| Compound | Space group | Theory | Remark | Result | expt. |
|---|---|---|---|---|---|
| FeOsO$_{4}$ | P$\bar{4}$2$_{1}$m, No. 113 | r²SCAN+U | - | largest site-resolved magnetic moment 3.91 μB; saturation magnetization 0.00 T; FM stabilisation energy against the most favourable competing order -112 meV per magnetic atom | - |
| Y$_{2}$MnFe$_{3}$S$_{6}$ | C2/m, No. 12 | r2SCAN | - | largest site-resolved magnetic moment 4.29 μB; saturation magnetization 0.00 T; FM stabilisation energy against the most favourable competing order -22 meV per magnetic atom | - |
| Ru2MnGe | P4/mmm | r2SCAN | the magnetic order is undecided | largest site-resolved magnetic moment 3.37 μB; saturation magnetization 0.68 T; abs(P(E$_{F}$)) 48 %; FM stabilisation energy against the most favourable competing order 4 meV per magnetic atom | Ru2MnGe (Fm-3m): ordered moment 3.8 μB (for Mn, neutron diffraction) |
| FeCoAs | Pnma, No. 62 | r2SCAN | - | largest site-resolved magnetic moment 2.83 μB; saturation magnetization 0.74 T; abs(P(E$_{F}$)) 7 %; FM stabilisation energy against the most favourable competing order 30 meV per magnetic atom | - |
| Sr2RuP | P4/nmm | r2SCAN | - | largest site-resolved magnetic moment 0.08 μB; saturation magnetization 0.03 T; abs(P(E$_{F}$)) 0.0 %; FM stabilisation energy against the most favourable competing order 6 meV per magnetic atom | - |
| CrMo2O6 | P42/mnm | PBE | - | largest site-resolved magnetic moment 1.98 μB; saturation magnetization 0.00 T; abs(P(E$_{F}$)) 0.0 %; FM stabilisation energy against the most favourable competing order -14.7 meV per magnetic atom | - |
| LiFe2SbO6 | Fdd2 | r²SCAN+U | - | largest site-resolved magnetic moment 3.98 μB; saturation magnetization 0.00 T; FM stabilisation energy against the most favourable competing order -15 meV per magnetic atom | - |
| SrMn$_{2}$H$_{6}$ | I4$_{1}$md, No. 109 | r2SCAN | - | largest site-resolved magnetic moment 2.97 μB; saturation magnetization 0.92 T; abs(P(E$_{F}$)) 50 %; FM stabilisation energy against the most favourable competing order 50 meV per magnetic atom | - |
| RbMn$_{3}$O$_{6}$ | C2/m, No. 12 | r²SCAN+U | - | largest site-resolved magnetic moment 3.37 μB; saturation magnetization 0.00 T; FM stabilisation energy against the most favourable competing order -9 meV per magnetic atom | - |
| PaPtSi | I4$_{1}$md, No. 109 | r2SCAN | - | largest site-resolved magnetic moment 0.24 μB; saturation magnetization 0.07 T; abs(P(E$_{F}$)) 21 %; FM stabilisation energy against the most favourable competing order 1.8 meV per magnetic atom | - |
| FeBe$_{3}$ | P6$_{3}$/mmc, No. 194 | PBE | - | largest site-resolved magnetic moment 1.07 μB; saturation magnetization 0.00 T; abs(P(E$_{F}$)) 0.0 %; FM stabilisation energy against the most favourable competing order -15 meV per magnetic atom | - |
| Cd$_{3}$MnSe$_{4}$ | Pmn2$_{1}$, No. 31 | r2SCAN | - | largest site-resolved magnetic moment 4.31 μB; saturation magnetization 0.00 T; FM stabilisation energy against the most favourable competing order -3 meV per magnetic atom | - |